DFT results

## tetragonal ScTiAl6 in P4/mmm
DFT (PBEsol) results
average volume per atom: 16.1 Å³ per atom

## rhombohedral RuRh in R-3m
MACE-MPA-0 (machine-learned potential) results
average volume per atom: 14.1 Å³ per atom

## cubic TlCl in Fm-3m
PET-OMat-S (machine-learned potential) results
average volume per atom: 34.7 Å³ per atom
measured: TlCl (Pm-3m): volume 29.68 Å³/atom (diffraction)

## hexagonal BiGaO3 in P63
r2SCAN meta-GGA results
average volume per atom: 14.2 Å³ per atom

## monoclinic AuBrF in C2/m
rev-vdW-DF2 results
average volume per atom: 22.3 Å³ per atom

## ZrNCl in R-3m
vdW-DF-cx results
average volume per atom: 17.4 Å³ per atom
measured: volume 17.29 Å³/atom (diffraction)

## tetragonal Mn3Co3Ga2C in P42/mmc
r2SCAN meta-GGA results
average volume per atom: 11.7 Å³ per atom

## PbHfO3 in C2/m
r2SCAN meta-GGA results
average volume per atom: 14.5 Å³ per atom
measured: PbHfO3 (Pbam): volume 14.12 Å³/atom (diffraction)

## Gd2CuAuGe2 in Pmc21
r2SCAN meta-GGA results
average volume per atom: 20.4 Å³ per atom

## cubic ordered Cs0.25K0.75I in Pm-3m
DFT (PBEsol) results
average volume per atom: 47.2 Å³ per atom

## tetragonal AgZn2BS4 in I-4
r2SCAN meta-GGA results
average volume per atom: 18.0 Å³ per atom

## cubic ordered Zr0.75Ti0.25N in Pm-3m
DFT-LDA results
average volume per atom: 11.1 Å³ per atom

## hexagonal TiSe in P-6m2
PET-MAD-S 1.6 (machine-learned potential) results
average volume per atom: 17.2 Å³ per atom
measured: TiSe (P63/mmc): volume 17.06 Å³/atom (diffraction)

## MoSi2-type Zr2Pd
r2SCAN meta-GGA results
average volume per atom: 20.0 Å³ per atom
measured: volume 19.87 Å³/atom (diffraction)

## NiSi2 in Fm-3m, -1.5% uniaxial strain along [001]
r2SCAN meta-GGA results
average volume per atom: 13.0 Å³ per atom
measured: unstrained NiSi2 (Fm-3m): volume 13.17 Å³/atom (diffraction)

## rhombohedral Pb2HoBiO6 in R3
r2SCAN meta-GGA results
average volume per atom: 15.4 Å³ per atom

## cubic InP in F-43m
r²SCAN+SOC results
average volume per atom: 25.7 Å³ per atom
measured: volume 25.27 Å³/atom (diffraction)

## monoclinic ordered Ba0.5Sr0.5S2 in P2/c
r²SCAN+rVV10 results
average volume per atom: 27.1 Å³ per atom

## orthorhombic Ba2InS3Cl in Amm2
r²SCAN+rVV10 results
average volume per atom: 29.5 Å³ per atom

## trigonal ZrSnSSe3 in P3m1, (1+1) SL
PBE+D3(BJ) results
average volume per atom: 24.4 Å³ per atom

## CdPbSe2 in P-4m2
r2SCAN meta-GGA results
average volume per atom: 34.1 Å³ per atom

## orthorhombic Cs2Te3 in Cmc21
r²SCAN+rVV10 results
average volume per atom: 44.6 Å³ per atom

## Li4SrN2 in P42/mnm
r2SCAN meta-GGA results
average volume per atom: 11.4 Å³ per atom

## TlC4N3 in R-3c
r2SCAN meta-GGA results
average volume per atom: 16.6 Å³ per atom